C10H24Cu2N4O8 [P-1], at 8 GPa by CHGNet 0.3.0+D3(BJ) (machine-learned potential) (remark: not the ground state) => softest optical mode frequency at q = 0 (negative if unstable) 69.11 cm^-1
HLi2MgSb [P4/mmm, #123] by r²SCAN => formation energy from the elements -0.5 eV atom⁻¹
Au6MgSc [C2/m, #12] by r²SCAN => Sc 3d PDOS per atom integrated over occupied states 1.9, occupied Sc 3d band center relative to the Fermi level -2.91 eV, Au 5d PDOS per atom integrated over occupied states 9.7, occupied Au 5d band center relative to the Fermi level -4.78 eV
AgEu2Pd2 [C2/c, #15] by HSE06 => formation energy from the elements -0.6 eV atom⁻¹
Y3Si5/Si(110) interface, with Sn segregated at the interface by r2SCAN with HSE06 band edges (remark: this method failed its lab check) => n-type Schottky barrier height 0.41 eV, p-type Schottky barrier height 0.70 eV
Sr7Pt3 [Pnma] by r²SCAN => formation energy from the elements -0.7 eV atom⁻¹
AlMoZn2 [P4/mmm, #123] by PET-OMAD-S (machine-learned potential) => softest optical mode frequency at q = 0 (negative if unstable) 170.7 cm^-1
GeLi2Mn2O5 [Imm2, #44] by r²SCAN => ρ 4.03 g cm⁻³, E_compound − E_competing phases 94 meV per atom, cohesive energy 4.74 eV atom⁻¹
La6MoO12 [R-3, #148], C(O) defect, frac. coords [0.04, 0.18, 0.89], Wyckoff symbol 18f by r2SCAN with HSE06 band edges => number of unpaired electrons per defect of charge +4 0.00, number of unpaired electrons per defect of charge +3 1, number of unpaired electrons per defect of charge +2 0.00, number of unpaired electrons per defect of charge +1 1, number of unpaired electrons per defect of charge 0 0.00, number of unpaired electrons per defect of charge -2 0.00
Al3As4In2Sb [R3m, #160], at the lattice parameters of In2Al3P4Sb by PBEsol => softest optical mode frequency at q = 0 (negative if unstable) 27.90 cm^-1
Hf2Se3 [C2/m, #12], at the lattice parameters of Hf2S3 by r²SCAN => bulk modulus B 128 GPa
Ba4RuO6 [R-3c] by r²SCAN => ρ 6.47 g cm⁻³, E_compound − E_competing phases 2 meV per atom, cohesive energy 5.31 eV atom⁻¹
Cr5Al [P4/mmm], (101) surface, 10.9 Å film by BLYP (remark: doubtful: it includes the strain energy of another functional's geometry) => E_surf 2.9 J/m^2
O2RbYb [R-3m, #166] by r²SCAN => Yb–O nearest-neighbor distance 2.27 Å, Rb–O nearest-neighbor distance 2.89 Å
Ir2Te [P63/mmc] by r2SCAN+rVV10 => mean density of states in a window of roughly ±0.2 eV centred on EF 0.840 states/eV per atom
Ba3F3Se [R-3, #148], Sb(Se) defect, site fraction 1/4 by r²SCAN => net spin magnetization integrated over the cell 0.990 Bohr magnetons, highest spin moment of any atom 0.019 Bohr magnetons
Cs2O12TeW3 [P63, #173] by PBE+D3, Reuss's bound, as under hydrostatic pressure => bulk modulus B 43 GPa
La4Pt7 [C222, #21] by r²SCAN => unscreened plasma frequency 2.44 eV, Fermi-surface rms average of vF 3.15 ×10⁵ m/s, ρ·λ 27.8 ×10⁻¹⁶ Ω m², ħω_p,min 2.08 eV, largest principal value of ωp 2.87 eV, ρλ product along the best axis 19.1 ×10⁻¹⁶ Ω m²
calcium acetylide-III by r²SCAN => vibrational free energy at 50 K 78 meV per atom, vibrational free energy at 100 K 76 meV per atom, vibrational free energy at 200 K 65 meV per atom, vibrational free energy at 298 K 46 meV per atom, vibrational free energy at 600 K -50 meV per atom, vibrational free energy at 1000 K -231 meV per atom
C3Ge5 [Cm, #8], ε_biax = -1% in the (001) plane by HSE06 => computed E_gap 0.0 eV
Dy2HoRb3S6 [C2/m, #12] by r2SCAN+rVV10 => hole effective mass along the b axis 0.64 m_0, effective mass of holes in the a direction 0.64 m_0, effective hole mass along the ab-plane normal 4.5 m_0
AgCaSSe2Y [Cmcm, #63] by r2SCAN shifted to the HSE06 gap => computed onset–gap separation (E_onset − E_gap) 0.48 eV, absorption threshold for vertical transitions at α = 10 μm⁻¹ 3.36 eV, linear absorption coefficient (direct transitions, 589 nm) 0.00 per μm, ideal solar conversion efficiency of a 0.5 micron thick PV cell without phonon-assisted absorption 7.3 %
Mg2O3Zn [Cmc21, #36], hole carriers by HSE06 with spin–orbit coupling => S (300 K, doping 1e+18 cm⁻³) 636 uV/K, S (300 K, doping 1e+19 cm⁻³) 438 uV/K, S (300 K, doping 1e+20 cm⁻³) 250 uV/K, S (300 K, doping 1e+21 cm⁻³) 119 uV/K
titania-II [Pbcn, #60], Rh(Ti) defect, site fraction 1/8 by PBE0 => computed largest energy gap near the Fermi level 2.450 eV, computed highest occupied to lowest unoccupied eigenvalue gap 2.450 eV, net spin magnetization integrated over the cell 1 Bohr magnetons, highest spin moment of any atom 0.606 Bohr magnetons [expt.: TiO2 (Pbcn): band gap = 3.18 eV (powder, nanostructure, valence-loss EELS and UV-VIS diffuse reflectance)]
AgGa2Y [Cmcm, #63] by r²SCAN => avg. Im ε_inter for λ from 800 to 2500 nm 30
ThAs2 (thorium diarsenide) [Pnma, #62] by HSE06 with spin–orbit coupling => intrinsic Seebeck coefficient at 300 K with DOS scattering 8 uV/K, intrinsic Seebeck coefficient at 600 K with DOS scattering 4 uV/K, intrinsic Seebeck coefficient at 900 K with DOS scattering 2 uV/K
FeLa4OS6 [Cm, #8], at a temperature of 600 K by r²SCAN => lattice thermal conductivity κL of an individual 100 nm crystallite along the a axis 0.48 W/m·K, intragrain lattice thermal conductivity along b for a grain size of 100 nm 0.50 W/m·K, κL ∥ c (within one 100 nm grain) 0.52 W/m·K
simple cubic bismuth by r2SCAN+rVV10 => Im ε_inter at ħω = 0.5 eV 15, Im ε_inter at ħω = 0.75 eV 3.6, Im ε_inter at ħω = 1 eV 1.5, Im ε_inter at ħω = 1.25 eV 0.75, Im ε_inter at ħω = 1.5 eV 0.43, Im ε_inter at ħω = 2 eV 0.19
CuGdOSe [P4/nmm, #129], uniaxial [100] strain of +2.25% by HSE06 => computed E_gap 2.2 eV
19H-SiC [P3m1] by r²SCAN => largest component of the Pockels tensor 0.33 pm/V, maximum electro-optic figure of merit n³r 5.60 pm/V, maximum electro-optic figure of merit n³r/ε (ε along the field) 0.57 pm/V
IrMo3V4 [P4/mmm, #123] by r²SCAN => elastic modulus c11 394 GPa, elastic modulus c12 216 GPa, elastic modulus c13 155 GPa, elastic modulus c33 454 GPa, elastic modulus c44 84.1 GPa, elastic modulus c66 146 GPa
Ga5Y2Zn3 [Ibam, #72] by r²SCAN => reflectance at 450 nm 59 %, reflectance at 550 nm 61 %, reflectance at 633 nm 59 %, reflectance at 650 nm 59 %